Ni3In (Pm-3m, cubic)
functional: r2SCAN
E_f: -0.04 eV/atom
experiment: Ni3In (P63/mmc): formation enthalpy -47.1 kJ/mol, or -0.122 eV per atom (at 298 K)

C28H18P6 (P-1, triclinic)
functional: r2SCAN+D3(BJ)
E_f: 0.16 eV/atom

Hf2MnIr (P4/mmm, tetragonal)
functional: r2SCAN
E_f: -0.58 eV/atom

Pd5Zn6 (Immm, orthorhombic)
functional: r2SCAN
E_f: -0.52 eV/atom

BaSr4Ca (C2/m, monoclinic)
functional: r2SCAN
E_f: 0.00 eV/atom

B32 LiIn
functional: PBE
E_f: -0.27 eV/atom

Rb3Ce2PuTe6 (C2/m)
functional: r2SCAN+rVV10
E_f: -1.59 eV/atom

VFeIrAl (F-43m, cubic)
functional: r2SCAN
E_f: -0.57 eV/atom